Computed values

GGA-PBEsol run on elpasolite Cs2KInF6 (Fm-3m, cubic) finished: computed Eg = 5.67 eV
r²SCAN run on Cu2ZnSiTe2S2 (C2) finished: computed Eg = 1.11 eV
r²SCAN run on Cd3SnTe4 (I-42m, tetragonal) finished: computed Eg = 0.94 eV
HSE run on LiMgAuSn (F-43m, cubic) finished: computed Eg = 0.00 eV
HSE run on AuRhF6 (C2/m, monoclinic) finished: computed Eg = 0.92 eV
RS-DDH run on cubic perovskite PbSnO3 (Pm-3m) finished: computed Eg = 3.05 eV; vs observed: PbSnO3 (Fd-3m): band gap 2.8 eV (powder, UV-vis diffuse reflectance)
HSE run on WSbOF9 (P4/n, tetragonal) finished: computed Eg = 6.10 eV
HSE03 run on aluminum selenide (Al2Se3) (Imm2, orthorhombic), (110) surface plane, t_film = 18.1 Å finished: computed Eg = 2.77 eV; vs observed: bulk Al2Se3 (α): band gap 3.1 eV
v2-sregTM run on Pd4Au4Bi(100) slab (I4/mmm, tetragonal), t_film = 8.7 Å finished: computed Eg = 0.00 eV
r2SCANh run on GaAl2N3 (I4/mmm, tetragonal), at 20 GPa finished: computed Eg = 4.65 eV; vs observed: GaAl2N3 (alloy, P63mc): band gap 4.87 eV (film, optical transmittance and reflectance)
r²SCAN run on La6Pd5Pt (Immm) finished: computed Eg = 0.00 eV
GGA-PBEsol run on Au2CoSnS4 (I-42m, tetragonal) finished: computed Eg = 0.00 eV
r²SCAN run on Ca4NBiTe (Cmcm, orthorhombic) finished: computed Eg = 1.01 eV
r2SCAN+SOC run on Ca3Sn2PbTe6 (C2/m, monoclinic), (001)-plane biaxial strain: +1% finished: computed Eg = 0.15 eV
HSE run on Rb2Au2ZrTe4 (C222, orthorhombic) finished: computed Eg = 1.78 eV
HSE run on La3AlTe6 (Cmc21, orthorhombic) finished: computed Eg = 1.82 eV
PBEsol+D3(BJ) run on Cd2HgZnS4 (Pmm2, orthorhombic) finished: computed Eg = 0.91 eV
GW (G0W0 from HSE06) run on HgSnF6 (R-3), start: HSE06 finished: computed Eg = 6.85 eV
HSE run on K2TlInCl4 (P2/m, monoclinic) finished: computed Eg = 3.92 eV
HSE run on C8H12CuN4O6V2 (P21/c) finished: computed Eg = 3.10 eV
AM05 run on AgIn3SbAsSe2 (Pmm2, orthorhombic), 1:1 superlattice finished: computed Eg = 0.00 eV
r2SCAN+rVV10 run on AsP (C2/m) finished: computed Eg = 0.09 eV; vs observed: P0.5As0.5 (alloy, Cmce): band gap 0.26 eV (absorption edge from polarised infrared reflection)
HSE run on K3YBi2Te6 (C2/m) finished: computed Eg = 2.28 eV
HSE run on ZnGa2Se3S (P1, triclinic) finished: computed Eg = 2.70 eV